Calculated properties

With DFT-PBEsol, we obtain for the (001) surface of Bi2SSe2 (space group Pnma) (17.3 Å film) a surface ionisation energy of 5.28 eV.

Calculations on a native Sn interstitial in chalcopyrite SnBeAs2 with r2SCAN with HSE06 band edges (remark: further charges may be stable) yield an ε(2+/3+) − Ev of 0.29 eV, an Ec − ε(2+/3+) of 1.04 eV, an ε(0/2+) − Ev of 0.47 eV and an Ec − ε(0/2+) of 0.87 eV.

With DFT-r2SCAN, we obtain for Pt2LaCa2 (space group P21/m) a Re εr at 633 nm wavelength of -2.6 and an imaginary part of the dielectric function at 633 nm of 11.

With DFT-r2SCAN, we obtain for AgRh2Zr2 (space group P4/mbm) an unscreened free-carrier plasma energy ħω_p of 3.53 eV, a smallest eigenvalue of the unscreened plasma frequency tensor of 2.76 eV, a lowest plasmon energy of 11.61 eV, an absorptance averaged over the solar spectrum in the opaque limit of 44 %, a T_vis of a 10 nm film of 27 % and a width of the hyperbolic region of 0.00 eV.

With r2SCAN+rVV10, we obtain for SnSr2SbSe5 (space group Cmc21) a calculated energy gap of 0.00 eV.

Calculations on Cu3BiSr2O6 (space group P4/mmm) with DFT-r2SCAN yield a ΔE_hull of 81 meV per atom, an atomization energy per atom of 4.44 eV per atom, a crystal density of 6.55 g/cm^3 and a formation energy E_f calculated with spin–orbit coupling (SOC) of -1.517 eV per atom.

With DFT-r2SCAN, we obtain for Fe4CoGe2 (space group R-3m) a magnetic moment of 1.59 μB/atom.

With r2SCAN+rVV10 shifted to the HSE06 gap, we obtain for Cs2KInBi2 (space group Ibam) a refractive index along the a axis at 589 nm of 3.33, a RI at 589 nm (along b) of 3.18 and a refractive index nc at 589 nm of 3.81.

Calculations on the (130) surface of Hf3PtN (space group Cmcm) with DFT-r2SCAN yield a WF of 3.92 eV.

Calculations on TaVO4 (space group C2/m) with r2SCAN+U yield a one-dimensional r.m.s. amplitude of vibration of tantalum atoms at 0 K of 0.026 Å, a one-dimensional r.m.s. amplitude of vibration of vanadium atoms at 0 K of 0.037 Å and a one-dimensional r.m.s. amplitude of vibration of oxygen atoms at 0 K of 0.056 Å.

With DFT-r2SCAN, we obtain for YSr2AsO6 (space group R-3) a cell volume per atom of 12.9 A^3/atom.

Measurements on GaTi3 (P63/mmc) find a volume of 16.54 Å³/atom (diffraction). Calculations on GaTi3 (space group I4/mmm) with DFT-r2SCAN yield a cell volume per atom of 16.2 A^3/atom.

Calculations on Hg8Mg2SeS7Te2 (space group C2) with SevenNet-0+D3(BJ) (machine-learned potential) yield an E_f of -0.42 eV per atom.

With DFT-r2SCAN, we obtain for a Gd3Si5/Si(111) Schottky junction, with interfacial Sc an interfacial energy per unit area (γ_int) of -0.32 J m-2.

With DFT-PBEsol, we obtain for Sr2LiO6I (space group R-3) an E_f of -2.01 eV per atom.

Calculations on Sn2Sc5Si2 (space group Cmce) with DFT-r2SCAN yield an ε2 at 0.5 eV excluding the intraband (Drude) term of 47, an ε2 at 0.75 eV excluding the intraband (Drude) term of 43, an ε2 at 1 eV excluding the intraband (Drude) term of 32, an ε2 at 1.25 eV excluding the intraband (Drude) term of 21, an ε2 at 1.5 eV excluding the intraband (Drude) term of 16 and an ε2 at 2 eV excluding the intraband (Drude) term of 15.